{"formula": "RbK3Pt2C4", "sg": "P63mc", "xc": "r2SCAN", "calculated minimum direct band gap [eV]": 1.08}
{"formula": "MgSc2GeO6", "sg": "P21/c", "case": "(010) surface, 10.6 Å film", "xc": "HSE06", "surface ionization potential [eV]": 7.42}
{"formula": "α-protactinium(110) surface", "xc": "r2SCAN", "vacuum work function [eV]": 3.54}
{"formula": "tetragonal Cu6P2Se", "sg": "I4/mmm", "xc": "r2SCAN", "magnetization M [μ_B/atom]": 0.00}
{"formula": "trigonal GdRh5H3", "sg": "P31m", "xc": "r2SCAN", "D_calc [g/cc]": 10.18, "atomization energy per atom [eV atom⁻¹]": 4.51, "density of states at the Fermi energy [per eV per atom]": 0.55}
{"formula": "cubic KBa", "sg": "Pm-3m", "xc": "optB88-vdW", "DOS near E_F (about ±0.4 eV) [states/eV per atom]": 1.302, "mixing energy relative to K and Ba in the Im-3m structure [meV atom⁻¹]": 99.38}
{"formula": "scheelite-type potassium perruthenate", "measured": "volume 17.03 Å³/atom (diffraction)", "xc": "r2SCAN+rVV10", "atomic volume [Å³/atom]": 16.2}
{"formula": "tetragonal FrUNbO6", "sg": "P4_1", "xc": "r2SCAN", "modulus of rigidity (G) [GPa]": 47, "E [GPa]": 115}
{"formula": "tetragonal Ta4Re2GeB", "sg": "P4/mmm", "xc": "r2SCAN", "D_calc [g/cc]": 15.86, "energy above the convex hull of competing phases [meV atom⁻¹]": 666, "atomization energy per atom [eV atom⁻¹]": 7.02, "density of states at the Fermi energy [per eV per atom]": 0.55}
{"formula": "orthorhombic Fe4Co2PtNi", "sg": "Amm2", "case": "uniaxially strained by -3.6% along [100]", "xc": "PET-OMat-S (machine-learned potential)", "remark": "doubtful: it relaxed to a cell whose proportions differ from the given one's by over 8%", "E_strain [meV atom⁻¹]": -1.369, "uniaxial stress (tension positive) [GPa]": -0.099}
{"formula": "tetragonal Be3Te2Br2", "sg": "I-42d", "xc": "r2SCAN+rVV10", "magnetization M [μ_B/atom]": 0.00}
{"formula": "tetragonal Cs3YF6", "sg": "I4/mmm", "xc": "HSE06", "calculated energy gap [eV]": 7.31}
{"formula": "1T-HfS2", "sg": "P-3m1", "case": "sheet, 3 layers", "xc": "SevenNet-l3i5+D3(BJ) (machine-learned potential)", "cleavage energy [J/m^2]": 0.40}
{"formula": "rhombohedral Sr4SnO6", "sg": "R-3c", "xc": "r2SCAN", "ion-clamped dielectric constant": 3.63, "lowest optical phonon frequency at Γ [cm-1]": 73, "highest phonon frequency at Γ with the non-analytical term correction [cm-1]": 569}
{"formula": "trigonal Fe3CoPt2", "sg": "P-3m1", "xc": "PBE", "maximum atomic magnetic moment μ_max [μ_B]": 2.95, "μ_0M_s [T]": 1.68, "Fermi-level spin polarization magnitude [%]": 79, "energy change from FM to the most stable non-FM ordering [meV per magnetic atom]": 27}
{"formula": "tetragonal RhBS2", "sg": "I-42d", "xc": "r2SCAN+rVV10", "D_calc [g/cc]": 5.30, "energy above the convex hull of competing phases [meV atom⁻¹]": 326, "atomization energy per atom [eV atom⁻¹]": 4.78, "density of states at the Fermi energy [per eV per atom]": 0.12}
{"formula": "monoclinic MnB2O4", "sg": "C2", "xc": "r2SCAN+U", "D_calc [g/cc]": 3.30}
{"formula": "trigonal Li2ThN2", "sg": "P-3m1", "xc": "G0W0@r2SCAN, before the exciton", "calculated QP gap E_g (G₀W₀, no e–h interaction) [eV]": 3.41}
{"formula": "tetragonal Ca2VO4", "sg": "I4/mmm", "xc": "r2SCAN+U", "D_calc [g/cc]": 3.84, "energy above the convex hull of competing phases [meV atom⁻¹]": 23}
{"formula": "tetragonal osmium dioxide", "sg": "I4/m", "case": "compare: structure", "xc": "PBEsol against the same structure", "PBEsol energy above the lower-energy polymorph reported for this attempt [meV atom⁻¹]": 89}
{"formula": "tetragonal Bi3O4I", "sg": "P4/mmm", "xc": "r2SCAN", "ion-clamped dielectric constant": 6.65}
{"formula": "monoclinic PbNi3O6", "sg": "C2/m", "xc": "r2SCAN", "heat of formation [eV atom⁻¹]": -1.06}
{"formula": "orthorhombic Yb2Hg", "sg": "Pnma", "xc": "PBEsol", "fully quasi-harmonic average linear thermal expansivity at 300 K using the PBEsol functional [×10⁻⁶ K⁻¹]": 20.7, "degree of compensation of positive thermal expansion by NTE modes at T = 300 K, calculated with PBEsol [%]": 2, "(∂T/∂P)_S at 300 K from PBEsol [K/GPa]": 10.5}
{"formula": "tetragonal Li5PSe", "sg": "P4/mmm", "xc": "r2SCAN", "D_calc [g/cc]": 2.26, "energy above the convex hull of competing phases [meV atom⁻¹]": 57, "atomization energy per atom [eV atom⁻¹]": 2.99}
{"formula": "orthorhombic CuHgSbSe3", "sg": "Cmc2_1", "xc": "r2SCAN+rVV10", "magnetization M [μ_B/atom]": 0.00}
{"formula": "fluorite-type cobalt disilicide", "case": "uniaxially strained by +1% along [110]", "measured": "unstrained CoSi2 (fluorite, Fm-3m): resistivity 15 μΩ cm (298 K, approximate)", "xc": "PBEsol", "ρ(300 K) [μΩ cm]": 9.3}
{"formula": "trigonal Li3CrF6", "sg": "P-31c", "xc": "r2SCAN+U", "remark": "the magnetic order is undecided", "maximum atomic magnetic moment μ_max [μ_B]": 2.39, "μ_0M_s [T]": 0.35, "energy change from FM to the most stable non-FM ordering [meV per magnetic atom]": 0.0}
{"formula": "orthorhombic Ni3MnO4", "sg": "Cmmm", "xc": "r2SCAN+U", "atomic volume [Å³/atom]": 9.6}
{"formula": "tetragonal Co2Be", "sg": "I4/mcm", "xc": "r2SCAN", "heat of formation [eV atom⁻¹]": -0.07}
{"formula": "orthorhombic LuAsS", "sg": "Pnma", "xc": "r2SCAN", "incompressibility [GPa]": 92}
{"formula": "monoclinic YHf4TaGa4", "sg": "Pm", "xc": "r2SCAN", "atomic volume [Å³/atom]": 19.6}
{"formula": "Zn2STe", "sg": "P3m1", "case": "at 0.5 GPa", "xc": "PBEsol", "atomic volume [Å³/atom]": 23.3}